Simulation summary

cubic AlTa₃N₄ (Pm3̄m) was studied in r²SCAN, where its states at the Fermi level equals 0.44 per eV per atom. cubic CuCo₄AlSe₈ (F4̄3m) was studied in r²SCAN, where its static dielectric constant equals 17. In the lab, CrN (Fm-3m) shows an ordered moment of 2.4 μB (for Cr, in the orthorhombic phase below the Néel point, by neutron diffraction). Within rev-vdW-DF2, B1 chromium mononitride is found to have a spin moment of Cr of 1.98 μB. Within r²SCAN, rhombohedral ordered Mg₀.₆Zn₀.₄Se₀.₄Te₀.₆ (R3m) (+2% biaxial strain in the (10-10) plane) (remark: without LO-TO splitting) is found to have a highest zone-center phonon frequency of 310 cm-1. Within r²SCAN, half-Heusler LiAlSi is found to have a static dielectric constant of 17. Within r²SCAN, orthorhombic Ti₃Mn₄P₄ (Immm) is found to have a mean spins with what they induce (Mn) of 2.01 μB. Experimentally, MgF2 (P42/mnm) has a density of 3.18 g/cm³ (Irtran 1) and a cohesive energy of 5.257 eV per atom (298 K). Within r²SCAN, MgF2 (P-6m2) is found to have a density of 2.67 g/cm³, an energy above competing phases of 228 meV/atom and a cohesive energy of 4.76 eV/atom. orthorhombic cesium tetrabromocuprate(II) (Pnma) was studied in r2SCAN+U+rVV10, where its largest spin moment within a sphere equals 0.50 μB and its best other order less best altermagnet equals -0.8 meV per magnetic atom. amorphous Ge10Te90 was studied in r2SCAN+rVV10 (remark: a learned potential made the glass; its conductivities tend to be high), where its Cahill-Pohl minimum thermal conductivity at 300 K equals 0.22 W/(m K), its Cahill-Pohl minimum thermal conductivity at high temperature equals 0.22 W/(m K), its longitudinal speed of sound equals 2.10 km/s and its transverse speed of sound equals 1.12 km/s. N on O's site in Sr2ZnMoO6 (I4/m) (site 4e at 0 0 0.26, in the growth that favours it most) was studied in r2SCAN with HSE06 band edges, where its formation energy with Fermi level at valence band top (charge +3) equals -2.09 eV, its formation energy with Fermi level at valence band top (charge +2) equals -0.90 eV and its formation energy with Fermi level at valence band top (charge -1) equals 4.01 eV. orthorhombic Hg₂CdSeTe₂ (Imm2) (at 3 GPa) was studied in r²SCAN, where its lattice constant a equals 4.485 Å, its lattice constant b equals 4.480 Å, its lattice constant c equals 18.72 Å, its density equals 7.486 g/cm³, its mean distance to the nearest neighbour equals 2.708 Å and its mean distance from the Cd site to its 4 nearest neighbours equals 2.701 Å. Within HSE06, tetragonal CaRh₂GaGe (I4mm) is found to have a theoretical band gap of 0.0 eV. Within r²SCAN, tetragonal La₂Ni₃CuP₄ (P4̄m2) is found to have a mean Bader charge (La) of 1.58 e, a mean Bader charge (Ni) of -0.04 e, a mean Bader charge (Cu) of 0.15 e and a mean Bader charge (P) of -0.79 e. hexagonal ScTiC₂ (P6₃/mmc) was studied in r²SCAN, where its states at the Fermi level equals 0.32 per eV per atom. orthorhombic ZnFeO₂ (Pmmm) was studied in PBEsol, where its volume equals 10 Å³/atom. The neutral V_Hf defect in cubic ScHf₆N₈ (Fm3̄m) (30-atom cell, from the pure elements) was studied in r²SCAN, where its formation energy equals 5.1 eV. Interstitial Si in Al2Si2O7 (C2/c) was studied in DD-RSH-CAM, where its transition level above valence band (+4/+2) equals 4.51 eV, its transition level below conduction band (+4/+2) equals 5.19 eV, its transition level above valence band (+2/0) equals 6.32 eV, its transition level below conduction band (+2/0) equals 3.37 eV, its transition level above valence band (0/-1) equals 6.93 eV and its transition level below conduction band (0/-1) equals 2.76 eV. Within r2SCAN+rVV10, RuCl2F5 (P-1) is found to have a nearest neighbours (Ru–F) of 1.84 Å and a nearest neighbours (Cl–Cl) of 1.97 Å. Within HSE06, tetragonal CaSnS₂ (P4/mmm) (remark: without LO-TO splitting) is found to have a highest zone-center phonon frequency of 218 cm-1. Within r2SCAN+rVV10, the TiN(001)/β-gallia-type Ga₂O₃(100) interface (remark: this method failed its lab check) is found to have a work of separation of 0.73 J/m², a work of adhesion (at most twice the metal's surface energy) of 0.73 J/m² and a contact angle of 126 degrees. monoclinic CaGeN (C2/m) was studied in r²SCAN, where its bulk modulus equals 72 GPa. Within r²SCAN, monoclinic LaGa₂Al₃ (C2/m) is found to have an electrons per atom (filled shells, La 5d) of 2.2, a band centre from the Fermi level (filled shells, La 5d) of -2.36 eV, an electrons per atom (filled shells, La 4f) of 0.2, a band centre from the Fermi level (filled shells, La 4f) of -1.50 eV, an electrons per atom (filled shells, Ga 4s) of 1.0 and a band centre from the Fermi level (filled shells, Ga 4s) of -6.73 eV. trigonal K₂TiN₂ (P3̄m1) (+2.4% biaxial strain in the (0001) plane) was studied in PBEsol, where its theoretical band gap equals 0.0 eV. Zr2CuIn (I4/mmm) was studied in r²SCAN, where its states at the Fermi level equals 0.82 per eV per atom. tetragonal BaCa₂MgO (P4/mmm) was studied in PBEsol, where its density equals 3.202 g/cm³, its mean distance to the nearest neighbour equals 2.710 Å, its lattice constant a equals 4.854 Å, its lattice constant c equals 5.675 Å and its mean distance from the Ca site to its 2 nearest neighbours equals 2.427 Å. amorphous Co₉₁Nb₇Zr₂ (at.%) was studied in r²SCAN (remark: a learned potential made the glass; this method failed its lab check), where its vibrational thermal conductivity at 300 K equals 0.94 W/(m K). Within r2SCAN+U shifted to the HSE06 gap, K3Sc3MoO8 (C2/m) is found to have a refractive index at long wavelengths of 1.94, an electronic permittivity of 3.77, a refractive index at 589 nm of 2.00, a birefringence at long wavelengths of 0.157, a birefringence at 589 nm of 0.182 and an onset of direct absorption at 1 per μm of 3.46 eV. Cr2AsN (Pmmn) was studied in r²SCAN, where its quadrupole coupling size (As) equals 30.8 MHz, its highest NQR line (As) equals 16.1 MHz, its field gradient Vzz (N) equals -1.39 ×10²¹ V/m², its field gradient's asymmetry (N) equals 0.11, its quadrupole coupling size (N) equals 0.689 MHz and its highest NQR line (N) equals 0.536 MHz. tetragonal K₂CuAuF₆ (I4/mmm) was studied in PBEsol, where its formation energy equals -1.9 eV/atom. Within r2SCAN+rVV10, orthorhombic CsYBeTe₃ (Cmcm) is found to have a shear modulus of 13 GPa and a Young's modulus of 34 GPa. Holes in orthorhombic aluminum thiophosphate (I222) was studied in HSE06 + spin-orbit coupling, where its Seebeck coefficient at 900 K (doping 1e+18 per cm³) equals 763 μV/K, its Seebeck coefficient at 900 K (doping 1e+19 per cm³) equals 565 μV/K, its Seebeck coefficient at 900 K (doping 1e+20 per cm³) equals 367 μV/K and its Seebeck coefficient at 900 K (doping 1e+21 per cm³) equals 172 μV/K. Hf4MgC2As (P-6m2) was studied in TASK, where its theoretical band gap equals 0.0 eV.